DFT results

Formula	Space group	Case	Method	Remark	Result	experimental value
BaIr2F12	P-1	-	r2SCAN+rVV10	-	hole mass (at 10° from a) 10 m_e; hole mass (at 3° from b) 50 m_e	-
cubic RhZn6	Fm-3m, No. 225	-	r²SCAN	-	interband ε2 (0.5 eV) 90; interband ε2 (0.75 eV) 80; interband ε2 (1 eV) 39; interband ε2 (1.25 eV) 23; interband ε2 (1.5 eV) 12; interband ε2 (2 eV) 19	-
LuSe2	Pmmn	+3% uniaxial strain along [100], other dimensions held	PET-OMat-S (machine-learned potential)	doubtful: the cells may differ in a second way, such as a distortion that only some of them made, so their differences needn't come from the stated change	energy relative to the unstrained cell -4.955 meV/atom; uniaxial stress, positive in tension 2.901 GPa	-
MgIrSn2	Cmcm	-1.5% uniaxial strain along [001]	PBEsol	-	density of states within about 0.2 eV of the Fermi level 0.292 states/eV per atom; energy relative to the unstrained cell 1.782 meV/atom; uniaxial stress, positive in tension -1.829 GPa	-
hexagonal FeGe	P6/mmm	-3.6% uniaxial strain along [1-100]	r²SCAN	without LO-TO splitting	highest zone-center phonon 331 cm⁻¹	unstrained FeGe (cubic B20, P213): highest zone-centre phonon = 290 cm⁻¹ (single crystal, far-infrared reflectivity)
rhombohedral ZnPdF6	R-3, No. 148	In at the Zn position (InZn), in the growth that favours it most	r2SCAN with HSE06 band edges	further charges may be stable	formation energy with Fermi level at valence band top (charge +1) -1.91 eV; formation energy with Fermi level at valence band top (charge 0) 0.53 eV	-
rhombohedral KV(SO4)2	R-3, No. 148	-	r2SCAN+U	-	elastic constant (C15) 2.4 GPa	-
tetragonal MoNi (1 0 2)	P4/nmm, No. 129	no spin	r²SCAN	-	work function 4.88 eV	-
orthorhombic Y3MgN	Pmmm, No. 47	-	r²SCAN	-	shear modulus 38.6 GPa; Young's modulus 95.7 GPa; Poisson ratio 0.24; density 4.27 g/cm³; hydrostatic bulk modulus 60.1 GPa; universal anisotropy index 1.7	-
rhombohedral KTlAl2Cl8	R-3, No. 148	-	HSE06	-	calculated band gap 6.56 eV	-
monoclinic LiBa2Fe2N3	C2/c, No. 15	-	r²SCAN	-	elastic constant (C46) -12.1 GPa	-
tetragonal YAgTe2	P-42_1m, No. 113	Sb at the Te position (SbTe), in the growth that favours it most	r2SCAN+rVV10 with HSE06 band edges	-	formation energy with Fermi level in mid gap 1.09 eV	-
monoclinic YCuSnSe3	P2_1/m, No. 11	-	r2SCAN+rVV10	-	calculated band gap 1.17 eV	-
cubic LiTaRuPb	F-43m, No. 216	-	PET-MAD-S 1.6+D3(BJ) (machine-learned potential)	-	shear modulus (Hill average) 56.22 GPa; Young's modulus (Hill average) 153.2 GPa; elastic constant C11 241.9 GPa; elastic constant C12 158.5 GPa; elastic constant C44 68.65 GPa; Poisson's ratio (Hill average) 0.363	-
AlB2-type chromium diboride	-	+1% biaxial strain in the (0001) plane	HSEsol	doubtful	energy relative to the unstrained cell 3.695 meV/atom; mean in-plane stress, positive in tension 7.288 GPa	-
CaAg2O4	I41/a	holes	r2SCAN with spin–orbit coupling	The undoped crystal's own electrons and holes change the coefficient by 10 μV/K or more up to 10¹⁸ per cm³ at 900 K, and the second set's often at heavier doping and lower temperature too. Those values hang on the gap, and on giving electrons and holes the same relaxation time. r2SCAN usually makes a gap too narrow. HSE06 gives these bands a gap of 2.48 eV	highest power factor over relaxation time (300 K) 20 ×10¹⁰ W/(m K² s); highest power factor over relaxation time (600 K) 23 ×10¹⁰ W/(m K² s); highest power factor over relaxation time (900 K) 24 ×10¹⁰ W/(m K² s)	-
trigonal Li2PtBr6	P-31m, No. 162	-	r2SCAN+rVV10	-	electron effective mass 2.60 electron masses	-
rhombohedral Ag2TcI6	R-3, No. 148	isolated sheet, 1 layer	r2SCAN+rVV10	-	cleavage energy 0.30 J/m²	-
orthorhombic Mg14ZnCrO16	Pmmm, No. 47	-	r2SCAN+U	-	field gradient Vzz (Zn) 2.66 ×10²¹ V/m²; field gradient's asymmetry (Zn) 0.74; quadrupole coupling size (Zn) 7.86 MHz; highest NQR line (Zn) 2.17 MHz; field gradient Vzz (Cr) -8.35 ×10²¹ V/m²; field gradient's asymmetry (Cr) 0.95	-
orthorhombic Rh3Pt3Sn2	Pmmm, No. 47	-	r²SCAN	-	volume 15.7 Å³ per atom	-
tetragonal RuAg7	I4/mmm, No. 139	-	HISS	-	density of states within about 0.4 eV of the Fermi level 0.256 states/eV per atom; largest spin moment on one atom 1.995 μB	-
triclinic Hf14ZrVO32	P1, No. 1	-	r²SCAN	-	bulk modulus 203 GPa	-
rhombohedral SrCu4As2	R-3m, No. 166	-	r²SCAN	-	quadrupole coupling size (As) 0.769 MHz; highest NQR line (As) 0.384 MHz	-
trigonal Sn2SiC	P3m1, No. 156	+2% uniaxial strain along [0001]	r²SCAN	-	lowest optical phonon at the zone centre (negative if imaginary) 63.61 cm⁻¹	-